DFT results

CICl3 (space group R3m); rev-vdW-DF2; E_f -0.05 eV/atom
Li4HgAs2 (space group C2/m); DFT-r2SCAN; E_f -0.61 eV/atom
Li2GeN2 (space group I4/mmm); DFT-PBEsol; E_f -0.17 eV/atom
CsBF4 (space group I4/mcm); DFT-r2SCAN; E_f -3.23 eV/atom [experimental value: CsBF4 (Pnma): formation enthalpy -1888 kJ/mol (298.15 K, National Bureau of Standards critical evaluation of thermochemical measurements)]
GaB2N2P (space group P3m1); DFT-PBE; E_f -0.35 eV/atom
Zr2Co3Sb2 (space group P-4m2); DFT-r2SCAN; E_f -0.45 eV/atom
TeSeO3 (space group Pnma); DFT-r2SCAN; E_f -0.60 eV/atom
PtSnSe (space group Pca21); DFT-HSE06; E_f -0.69 eV/atom
TlGaO2 (space group P212121); DFT-r2SCAN; E_f -1.55 eV/atom
Mn2(BO3)(CO3) (space group P1); DFT-r2SCAN; E_f -2.01 eV/atom
V3Mn3SnPb (space group P-6m2), superlattice with 1/1 periodicity; PET-OMat-S (machine-learned potential); E_f 0.13 eV/atom
Ac3Rh2Au2 (space group Cmmm); DFT-r2SCAN; E_f -0.75 eV/atom
NaCu3S2 (space group P-42m); DFT-PBEsol; E_f -0.34 eV/atom
CsW3O9 (space group P6/mmm); DFT-r2SCAN; E_f -2.40 eV/atom
CoCl2·2H2O (space group C2/m); DFT-r2SCAN; E_f -1.02 eV/atom
BiTe2Br4 (space group P-1); r2SCAN+rVV10; E_f -0.53 eV/atom
Li2MgSiSe4 (space group I-4); DFT-r2SCAN; E_f -1.14 eV/atom
KLiP2S6 (space group P1); r2SCAN+rVV10; E_f -0.74 eV/atom
Y2MgSi2 (space group P4/mbm); DFT-r2SCAN; E_f -0.79 eV/atom
pyrite-type PtBi2 (space group Pa-3); DFT-PBEsol; E_f -0.24 eV/atom
CeOF2 (space group Pna21); DFT-r2SCAN; E_f -3.84 eV/atom
RbCoS2 (space group I-4m2); DFT-r2SCAN; E_f -0.75 eV/atom
Ca2MgH6 (space group P-3m1); DFT-r2SCAN; E_f -0.49 eV/atom
Zr4Tc4Si7 (space group I4/mmm); DFT-r2SCAN; E_f -0.75 eV/atom
TlCaBr3 (space group Cmcm); HSEsol; E_f -1.71 eV/atom
RhGa3 (space group Cmcm); DFT-PBE; E_f -0.44 eV/atom [experimental value: RhGa3 (P42/mnm): formation enthalpy -179 kJ/mol (by direct synthesis calorimetry)]
CuTa3S6 (space group P6322); DFT-r2SCAN; E_f -1.11 eV/atom
Ba2MnO3 (space group C2221); r2SCANh; E_f -2.57 eV/atom
Mg5Ni2O8 (space group Immm); r2SCAN+U; E_f -2.39 eV/atom
Al2Ge2O5 (space group P-3m1); vdW-DF-cx (remark: doubtful: it includes the strain energy of another functional's geometry); E_f -1.93 eV/atom
HfSiSe (space group P4/nmm); DFT-PBEsol; E_f -1.09 eV/atom
Ti3Nb7Ge6 (space group P-62m); DFT-r2SCAN; E_f -0.55 eV/atom